Measurements on NaSrFeF6 (P212121, Z = 4, diffraction) yield a cell volume V of 522.5 Å³.
Measurements on (Sr3Sc2O5)Fe2As2 (I4/mmm, Z = 2) yield a cell volume V of 444.2 Å³.
Measurements on Ce3SiPd5 (Imma, 36 atoms per cell, diffraction) yield a cell volume V of 728.4 Å³.
By experiment, one obtains for SrHfS3 (Pnma, Z = 4, single crystal, 300 K, single-crystal XRD) a cell volume V of 449 Å³.
Measurements on RbPHO3F (P21/c, Z = 8, diffraction) yield a cell volume V of 846.5 Å³.
Measurements on RbEuAsS3 (P21/c, Z = 4, 100 K, diffraction) yield a cell volume V of 634 Å³.
Measurements on Cu2Te2Cl2O5 (P-4, 22 atoms per cell, 25 K, Rietveld refinement of powder neutron diffraction) yield a cell volume V of 364.1 Å³.
Measurements on CaCuF4 (I4/mcm, 24 atoms per cell, diffraction) yield a cell volume V of 298.4 Å³.